First-principles data

Sn$_{0.75}$Pt$_{0.25}$O$_2$ (space group P4$_2$/mnm), chemically disordered alloy by r²SCAN => atomic volume 12 Å³ per atom
hexagonal InGaO$_3$ (space group P6$_3$/mmc), pressure: 3 GPa by PBEsol => atomic volume 11 Å³ per atom; vs experimental value: InGaO3 (P63/mmc) at ambient pressure: volume 11.42 Å³/atom (diffraction)
VMo$_2$Si$_3$C$_6$ (space group P3m1) by r²SCAN => atomic volume 11 Å³ per atom
RbHg$_2$ScTe$_4$ (space group I222) by HSE06 => atomic volume 41 Å³ per atom
AgGaTe$_2$O$_8$ (space group C2/m) by r2SCAN50 => atomic volume 14 Å³ per atom
BiAsO$_3$ (space group P2$_1$/c) by r2SCAN+D4 => atomic volume 17 Å³ per atom
Sr$_2$In$_3$Ge$_2$ (space group C2/m) by r²SCAN => atomic volume 27 Å³ per atom
ordered Sn$_{0.25}$Ge$_{0.125}$Si$_{0.625}$ (space group Pmm2) by PBEsol => atomic volume 24 Å³ per atom
ZnAtO$_3$(OH) (space group Cc) by r²SCAN => atomic volume 14 Å³ per atom
ordered In$_{0.75}$Al$_{0.25}$As (space group Pmm2) by r2SCAN+SOC => atomic volume 27 Å³ per atom
Cr2MoSi (space group Ama2) by PBEsol => atomic volume 12 Å³ per atom
ordered Al$_{0.5}$Ga$_{0.5}$N (space group P4/mmm), superlattice with 3/3 periodicity by PBEsol => atomic volume 9 Å³ per atom
Y2MnNi3Ga4 (space group P-4m2) by r²SCAN => atomic volume 17 Å³ per atom
Rb$_2$MnBr$_4$ (space group Fmmm), -1% uniaxial deformation along [001] by PBEsol => atomic volume 33 Å³ per atom
BaAgRhF6 (space group P312) by r²SCAN => atomic volume 18 Å³ per atom
Ti$_3$NbRu$_4$ (space group Pmmm) by r²SCAN => atomic volume 15 Å³ per atom